Calculated properties

[HSE06 with spin–orbit coupling] BaO (P63/mmc), electrons: (S²σ/τ)_max at room temperature = 6.3 ×10¹⁰ W/(m K² s), (S²σ/τ)_max at T = 600 K = 22 ×10¹⁰ W/(m K² s), (S²σ/τ)_max at T = 900 K = 47 ×10¹⁰ W/(m K² s)
[optB88-vdW] Ba2GaSe4 (P21/c): enthalpy of formation = -1.52 eV/atom
[DFT-r2SCAN] CaGa2S4 (Fddd), (001) surface, ending in half a plane of Ca over S: mean surface excess energy per unit area = 0.47 J m-2, mean tensile surface stress averaged over in-plane directions = -0.5 N/m
[DFT-r2SCAN] La2MgAl2 (#127): enthalpy of formation = -0.32 eV/atom
[DFT-HSE06] C6H12CaO12S2 (#2): theoretical Eg = 5.11 eV
[rev-vdW-DF2] Co2ZnGa4Ge (P-1): volume per atom = 15.5 Å3/atom
[PET-OMat-S (machine-learned potential)] hcp Pb: volume per atom = 32.4 Å3/atom [experiment: volume 29.31 Å³/atom (diffraction)]
[r²SCAN+rVV10] CsKCeS3 (#15): Cs 5p orbital occupancy per atom = 6.0, band center ε_5p − E_VBM of occupied Cs states = -7.45 eV, K 3p orbital occupancy per atom = 6.0, band center ε_3p − E_VBM of occupied K states = -12.63 eV, Ce 5d orbital occupancy per atom = 2.2, Ce 4f orbital occupancy per atom = 1.0
[GAM] PtCu3Al3 (#160): near-Fermi-level density of states (DOS, window half-width ≈ 0.4 eV) = 0.338 states/eV per atom
[r²SCAN+rVV10] La3GaSe6 (#36): K/G = 2.49, P-wave velocity VP = 3.86 km/s, sound velocity vT (shear mode) = 1.97 km/s, Debye sound velocity vD = 2.21 km/s, characteristic Debye temperature Θ = 214 K, amorphous limit of the lattice thermal conductivity = 0.46 W/m·K
[r²SCAN+U] AlVMoO7 (#62): net spin moment = 0.00 μB/atom
[DFT-r2SCAN] Ca8BiAsTe4Br2 (#21): electron effective mass m* = 0.38 m_0
[DFT-r2SCAN] Sr2RhGe2 (C2/m): spectral reflectance R(λ) at 450 nm = 39 %, spectral reflectance R(λ) at 550 nm = 44 %, spectral reflectance R(λ) at 633 nm = 46 %, spectral reflectance R(λ) at 650 nm = 46 %
[DFT-HSE06] InAl2P2As (#119): lowest zone-center optical phonon frequency (negative if imaginary) = 85.62 cm^-1
[DFT-r2SCAN] ZrTi2PdO (#140): theoretical Eg = 0.00 eV
[DFT-r2SCAN] Sm2DyErN4 (P2/m): electron effective mass me* along the b direction = 0.16 m_0, electron effective mass at 8° from [10−1] = 0.17 m_0, electron effective mass at 8° from [101] = 0.18 m_0
[an estimate of Ce³⁺'s light (r²SCAN+U ΔSCF and a learned potential's force constants)] SrCaBN2Cl (#62): Ce(III) luminescence Stokes shift (est.) = 0.33 eV, estimated spectral width of each of the two luminescence bands of trivalent cerium at room temperature = 247 meV
[GLLB-SC] Ga2SeTe2 (#44): electron effective mass m* = 0.16 m_0
[r²SCAN+rVV10] amorphous Ge15In13Se72 (remark: a learned potential made the glass): cv (harmonic, 100 K) = 0.212 J/(g K), cv (harmonic, 150 K) = 0.251 J/(g K), cv (harmonic, 200 K) = 0.271 J/(g K), cv (harmonic, 250 K) = 0.281 J/(g K), cv (harmonic, 300 K) = 0.287 J/(g K), cv (harmonic, 400 K) = 0.293 J/(g K)
[DFT-r2SCAN] SrV2O6 (C2/c): me* (DOS) = 5.7 m_0, effective density of states in the conduction band at room temperature = 3.4e+20 cm⁻³, spacing of the two lowest CBs = 0.00 eV, effective mass of holes = 11 m_0, hole DOS mass mdh = 14 m_0, 300 K effective density of valence-band states NV = 1.3e+21 cm⁻³
[DFT-r2SCAN] Cr2Mn4Zn3N3 (#15): main component Vzz of the EFG tensor at Cr = 0.75 ×10²¹ V/m², EFG asymmetry parameter η at the Cr site = 0.21, Cr quadrupolar coupling magnitude = 2.71 MHz, highest pure quadrupole resonance frequency of chromium = 1.36 MHz
[DFT-r2SCAN] Li5TaO5 (C2/m): volume per atom = 9.7 Å3/atom
[DFT-HSE06] Sc6Zr2Ag (P-62m), (10-10) surface, 21.8 Å film (remark: doubtful: it includes the strain energy of another functional's geometry): E_surf = 1.55 J m-2
[DFT-r2SCAN] Y8CoGa3 (P63mc): Y-4d N(EF) per eV per Y atom = 0.062, Co-3d N(EF) per eV per Co atom = 0.040, Ga-4s N(EF) per eV per Ga atom = 0.002, Ga-4p N(EF) per eV per Ga atom = 0.026